First-principles data

r2SCAN+U gives modified pyrochlore RbFe2F6 a Curie Weiss temperature of -188 K. When it is measured, the Curie-Weiss temperature is -272 K (from the magnetic susceptibility, on a powder). DFT-LDA gives TiS2 (titanium disulfide) (R3m) a density of states within about 0.2 eV of the Fermi level of 0.659 states/eV per atom and a mean Fermi velocity of 1.838 10⁵ m/s. PET-MAD-S 1.6 (machine-learned potential) predicts that substitutional selenium on the tellurium site (next to 2 Hg and 2 Mg) in MgHg2Te3 (Cm) (1 out of 18) has a substitution energy of -0.33 eV. HSE06+BSE gives InNbO4 (F-43m) a binding energy of the lowest direct exciton of 1.733 eV, an energy of the lowest bright exciton of 4.399 eV and a refractive index at 589 nm with excitons of 1.706. r²SCAN predicts that Ca2RhAl3 (P6_3/mmc) has a colour CIELAB (L*) of 78, a colour CIELAB (a*) of 3, a colour CIELAB (b*) of -4 and a colour CIELAB (C*) of 5. r2SCAN+rVV10 shifted to the HSE06 gap gives Cs2VSe3 (Cmcm) a refractive index at 589 nm (along a) of 2.55, a refractive index at 589 nm (along b) of 2.79 and a refractive index at 589 nm (along c) of 2.54. r²SCAN gives CsPuSnF6 (P1) a volume of 20.2 Å³ per atom. r2SCAN with spin–orbit coupling predicts that negative charge carriers (e⁻) in tetragonal indium sulfide has a highest power factor over relaxation time (with a coefficient of at least 100 microvolt per K, 900 K) of 8.1 ×10¹⁰ W/(m K² s). r2SCAN+U gives Mn2Fe3Sn(PO4)6 (P1) a magnetisation of 0.37 T and a spin polarisation at Fermi level of 100 %. HSE06, with r2SCAN's spin-orbit correction gives YRhO3 (Pnma) a calculated band gap in the photodiode of 2.61 eV. r2SCAN with spin–orbit coupling gives p-type carriers in Ba(SCN)Cl (P2_1/m) a Seebeck coefficient at 600 K (doping 1e+18 per cm³) of 781 μV/K, a Seebeck coefficient at 600 K (doping 1e+19 per cm³) of 583 μV/K, a Seebeck coefficient at 600 K (doping 1e+20 per cm³) of 386 μV/K and a Seebeck coefficient at 600 K (doping 1e+21 per cm³) of 196 μV/K. r2SCAN with HSE06 band edges gives a fluorine vacancy defect in Ba2ScO3F (I4mm) a transition level above valence band (+1/0) of 3.14 eV, a transition level below conduction band (+1/0) of 1.90 eV, a transition level above valence band (0/-1) of 4.46 eV and a transition level below conduction band (0/-1) of 0.58 eV.